First-principles data

HSE06 run on Li2Sr4Al2Ta2ON8 (P21/c) finished: calculated band-gap energy = 3.8 eV
PBEsol run on AlCuLaSi₂ (I4mm), lattice parameters set to LaPtAlSi₂ values finished: density of states within about 0.2 eV of the Fermi energy = 0.257 states/eV per atom, directionally averaged bare plasma frequency = 4.981 eV, intraband plasma energy for polarisation parallel to the basal plane = 5.756 eV, c-axis unscreened plasma energy = 2.858 eV, (ρλ)_avg over directions = 17.86 10⁻¹⁶ Ω m², ρλ figure of merit for basal-plane transport = 13.76 10⁻¹⁶ Ω m²
MGGAC run on WMoRb₂Cl₁₂ (R3̄m) finished: total magnetic moment per atom = 0.1 μB/atom
r2SCAN run on CoRe₃(303̄1) (P6₃/mmc) finished: surface energy γ = 3.3 J/m2
HSE06 run on MgNaRbO₂, (001) thin film, slab thickness of about 9 Å, indexed in the ordered cell, Rb atoms nearest the surface replaced with K finished: calculated band-gap energy = 3.0 eV
r2SCAN run on Al₅C₃N(0001) (P6₃mc) (remark: may be polar) finished: surface energy γ = 1.3 J/m2
r2SCAN run on AlZr₈ (I4/mmm) finished: formation energy per atom = -0.1 eV atom⁻¹
r2SCAN+rVV10 run on ZrTe₄ (P4/mcc) finished: Zr-projected ⟨ω_ph⟩ = 162 cm⁻¹, Te-projected ⟨ω_ph⟩ = 104 cm⁻¹
r2SCAN run on Zn₃S₂Te(112̄0) (P3m1), 5.9 Å thick finished: surface ionisation energy = 5.9 eV
r2SCAN run on ZnAl2O4 spinel (Fd-3m), +1% uniaxial strain along [110] finished: conduction-band effective mass = 0.37 mₑ
r2SCAN run on Zn₅Ir₅La₂ (Pmmm) finished: closest Zn–Zn contact distance = 2.54 Å, nearest-neighbour bond length d(Ir–Zn) = 2.55 Å, nearest-neighbour bond length d(La–Zn) = 3.05 Å
r2SCAN run on AlTiGe (Cmcm) finished: bulk modulus K = 118 GPa
LDA run on Al₃NiPt (P3m1) finished: density of states within about 0.4 eV of the Fermi energy = 0.229 states/eV per atom
r2SCAN run on CaZrO3 (P4mm) finished: formation energy per atom = -3.5 eV atom⁻¹ [expt.: CaZrO3 (Pnma): formation enthalpy = -1767 kJ/mol (298 K, Kubaschewski's thermochemical tables)]
r2SCAN run on C14 Os₂Pr (remark: metallic, and in good metals electrons carry most of the heat) finished: bulk-to-shear modulus ratio = 5.86, compressional wave velocity = 4.05 km/s, transverse sound velocity = 1.51 km/s, mean sound velocity v_m = 1.71 km/s, Debye temp. = 191 K, minimum lattice thermal conductivity κ_min = 0.55 W/mK
HSE06 run on Cu₂RbBr₃ (Cmcm), I_{Br} defect (4-fold site), substitution level 1/12 finished: calculated max. energy gap near E_F = 3.263 eV, calculated energy gap between occupied and unoccupied states = 3.263 eV